r2SCAN+rVV10 gives NbAs(103) covered by TiH2(101) a work of separation (WoS) of 1.84 J/m^2, a minimum distance across the interface d_min of 2.00 angstrom and an interfacial contact potential of -0.73 eV.

PET-OMAD-S (machine-learned potential) predicts that rock-salt CaO (remark: without LO-TO splitting) has a highest phonon wavenumber at q = 0 (without LO–TO splitting) of 269 cm^-1. Experimentally, CaO (Fm-3m) has a highest zone-centre phonon of 295 cm⁻¹ (infrared dielectric response).

r²SCAN predicts that BaSr2CaIn4 intermetallic (R-3m, #166) has a Ba-site Vzz of -1.25 ×10²¹ V/m², an asymmetry parameter of the electric field gradient at Ba of 0.00, a Ba NQCC (absolute value) of 7.11 MHz, a highest pure quadrupole resonance frequency of barium of 3.55 MHz, a Sr-site Vzz of 0.82 ×10²¹ V/m² and an asymmetry parameter of the electric field gradient at Sr of 0.00.

r2SCAN with spin–orbit coupling gives calcium gallium arsenide (Ca3Ga2As4) (Pnnm, #58) (remark: The undoped crystal's own electrons and holes change the coefficient by 10 μV/K or more up to 10¹⁸ per cm³ at 600 K and up to 10¹⁹ at 900 K, and the second set's often at heavier doping and lower temperature too. Those values, of which some even have their sign reversed, hang on the gap, and on giving electrons and holes the same relaxation time. r2SCAN usually makes a gap too narrow. HSE06 gives these bands a gap of 0.77 eV) a Seebeck coefficient at zero doping and 300 K with 1/τ(E) ∝ DOS(E) of -673 μV/K, a Seebeck coefficient at zero doping and 600 K with 1/τ(E) ∝ DOS(E) of -286 μV/K and a Seebeck coefficient at zero doping and 900 K with 1/τ(E) ∝ DOS(E) of -167 μV/K.

r²SCAN predicts that the (001) facet of hafnium titanium nitride (Hf2Ti2N3) (C2/m, #12) (d_slab = 5.1 Å) has a γ_surf of 2.24 J/m^2.

r2SCAN+rVV10 predicts that yttrium silver scandium telluride (Y2Ag3ScTe6) (C2/m, #12) has an E_form of -0.97 eV per atom.

r2SCAN+U gives lanthanum nickel manganese oxide (La2NiMnO6) (C2, #5) a largest site-resolved magnetic moment of 2.73 μB, a saturation magnetisation μ_0M_s of 0.00 T and a magnetic energy difference ΔE = E_other − EFM (lowest-energy other order) of -26 meV per magnetic atom. Experiment gives La2NiMnO6 (B-site ordered monoclinic double perovskite, P21/c) a saturation moment per atom of 0.425 μB (ceramic, 10 K, SQUID-VSM magnetometry). Experiment gives La2NiMnO6 (double perovskite) an ordered moment of 3 μB (ceramic, for Mn, neutron diffraction).

r²SCAN gives CdTlAs (Pnma) a bulk elastic modulus of 45 GPa.

r2SCAN with HSE06 band edges predicts that a missing strontium atom in Sr3B2S6 (C2/c, #15) (4e (0, 0.02, 0.25), under optimal growth conditions for forming this defect) has a formation energy at the VBM for charge state +2 of 1.07 eV, a formation energy at the VBM for charge state 0 of 1.45 eV, a formation energy at the VBM for charge state -1 of 2.23 eV and a formation energy at the VBM for charge state -2 of 3.45 eV.

r2SCAN with spin–orbit coupling predicts that conduction-band electrons in Ca2Se3O8 (P-1, #2) has a thermoelectric power at 300 K and a carrier density of 1e+18 cm⁻³ of -656 μV/K, a thermoelectric power at 300 K and a carrier density of 1e+19 cm⁻³ of -458 μV/K, a thermoelectric power at 300 K and a carrier density of 1e+20 cm⁻³ of -261 μV/K and a thermoelectric power at 300 K and a carrier density of 1e+21 cm⁻³ of -81 μV/K.

HSE predicts that UGeSe4 (P2/m) has a theoretical smallest valence-to-conduction band separation at the same k-point of 0.91 eV, a bandgap calculated with spin–orbit coupling (SOC) of 0.58 eV and a theoretical smallest direct gap including spin–orbit coupling (SOC) of 0.72 eV.

r²SCAN predicts that MgIrNiIn intermetallic (F-43m, #216) has an atomic volume of 15.2 Å^3/atom.

HSE gives cesium lithium titanium bromide (CsLiTiBr6) (P312, #149) a theoretical smallest valence-to-conduction band separation at the same k-point of 2.85 eV, a bandgap calculated with spin–orbit coupling (SOC) of 2.67 eV and a theoretical smallest direct gap including spin–orbit coupling (SOC) of 2.67 eV.

r2SCAN+rVV10 gives ZnSrOSe (P63mc, #186) an E_form of -2.02 eV per atom.

HSE06 with spin–orbit coupling gives holes in zircon-type ScPO4 (I41/amd) a thermoelectric power at 300 K and a carrier density of 1e+18 cm⁻³ of 643 μV/K, a thermoelectric power at 300 K and a carrier density of 1e+19 cm⁻³ of 445 μV/K, a thermoelectric power at 300 K and a carrier density of 1e+20 cm⁻³ of 251 μV/K and a thermoelectric power at 300 K and a carrier density of 1e+21 cm⁻³ of 92 μV/K.

r²SCAN predicts that Mg3Pd2Ga4 intermetallic (C2/m, #12) has an atomic volume of 16.9 Å^3/atom.

r2SCAN with spin–orbit coupling predicts that conduction-band electrons in HfSiTe (P4/nmm, #129) (remark: The undoped crystal's own electrons and holes change the coefficient by 10 μV/K or more up to 10²¹ per cm³ at 300 K, up to 10²¹ at 600 K and up to 10²¹ at 900 K, and the second set's often at heavier doping and lower temperature too. Those values hang on the overlap, and on giving electrons and holes the same relaxation time. r2SCAN can close a real gap. HSE06 gives these bands no gap) has a thermoelectric power at 600 K and a carrier density of 1e+20 cm⁻³ of -4 μV/K and a thermoelectric power at 600 K and a carrier density of 1e+21 cm⁻³ of 0 μV/K.

r2SCAN and r2SCAN+rVV10 predicts that strontium gallium telluride (SrGa2Te4) (I422, #97) (remark: signs depend on the cell's orientation) has a r41 (ionic) of -0.50 pm/V.

r²SCAN predicts that crystalline MgTa on amorphous HfSiO4 with 2 O/nm² between them (remark: a learned potential made the glass) has a work function Φ of the detached electrode of 3.641 eV and a W_sep (unrelaxed) of 2.332 J/m^2.

r²SCAN predicts that CuAg8 intermetallic (Immm, #71) has an unscreened plasma frequency of 8.70 eV, a √⟨v_F²⟩ of 13.6 ×10⁵ m/s, a resistivity–mean free path product (ρλ) of 9.12 ×10⁻¹⁶ Ω m², a plasma frequency along the direction where it is lowest of 8.49 eV, a ħω_p (max) of 8.80 eV and a resistivity scaling figure of merit ρλ for the best axis of 9.01 ×10⁻¹⁶ Ω m².

r²SCAN gives Sc4Co3 (R-3m) an occupation n_3d per Sc atom of 2.0, a centroid of the occupied Sc 3d PDOS (EF = 0) of -1.46 eV, an occupation n_3d per Co atom of 8.0 and a centroid of the occupied Co 3d PDOS (EF = 0) of -1.54 eV.

r2SCAN+D3(BJ) predicts that AgTe2O5 (C2/c) (+1.6% biaxial strain in the (001) plane) has a theoretical VBM–CBM gap of 0.00 eV.

HSE gives an interstitial hydrogen atom in monoclinic Nb2SrO6 (remark: further charges may be stable) a (+/0) level relative to the valence band maximum of 4.15 eV and a (+/0) level's depth below the conduction band minimum of 0.38 eV.

r²SCAN predicts that scandium silver silicide (Sc3Ag4Si4) (Immm, #71) has a CIELAB lightness of 75, a CIELAB a* of 1, a CIELAB b* of 4 and a colour coordinate C* (CIELAB) of 4.

r2SCAN+rVV10 gives C16H10ClN3O2Zn (P21/m, #11) a Pugh ratio (K/G) of 2.49, a longitudinal sound velocity of 4.53 km/s, a S-wave velocity VS of 2.32 km/s, an average speed of sound of 2.59 km/s, a Debye temperature θD of 359 K and a minimum lattice thermal conductivity κ_min of 1.1 W m-1 K-1.

r2SCAN+rVV10 gives the (101) facet of strontium calcium selenide (SrCa4Se5) (C2/m, #12) (top layer SrCa4Se5, then SrCa4Se5) a perpendicular relaxation of the outermost selenium atoms away from the slab's central plane of 0.04 angstrom, a perpendicular relaxation of the outermost calcium atoms away from the slab's central plane of -0.10 angstrom and a perpendicular relaxation of the outermost strontium atoms away from the slab's central plane of 0.02 angstrom.

r²SCAN predicts that MgAu6Al5 intermetallic (Cmmm, #65) has a Bader volume averaged over Mg sites of 5.4 Å^3, a Bader volume averaged over Au sites of 25.5 Å^3 and a Bader volume averaged over Al sites of 7.4 Å^3.

r²SCAN predicts that La2Zn2Al3 intermetallic (C2/m, #12) has a σ_abs/V for a small spherical nanoparticle in water at λ = 400–700 nm of 12 μm²/μm³ and a σ_abs/V for a small spherical nanoparticle in water at λ = 700–1350 nm of 4.2 μm²/μm³.

r²SCAN gives barium magnesium rhenium nitride (Ba2MgReN4) (P21/m, #11) (at a temperature of 600 K) a cubic-to-harmonic force ratio in percent at classical thermal displacements of 24, a 100 × τ_4ph⁻¹/τ_total⁻¹ for heat-carrying modes of 10 and a percentage of lattice thermal conductivity from wave-like tunnelling of 10.

r²SCAN predicts that La3Cu4 intermetallic (Cmcm, #63) has a shear modulus of elasticity of 12.4 GPa, a Young modulus of 34.8 GPa, a Poisson coefficient of 0.41, a mass density of 7.25 g/cm3, a bulk modulus under hydrostatic loading of 61.5 GPa and a universal anisotropic index of 1.0.

r²SCAN gives La2Ni3AlSi4 (P-4m2) a DOS(EF) of 0.39 per eV per atom.

HSE predicts that CuGe2As3 (Imm2) has a theoretical VBM–CBM gap of 0.00 eV.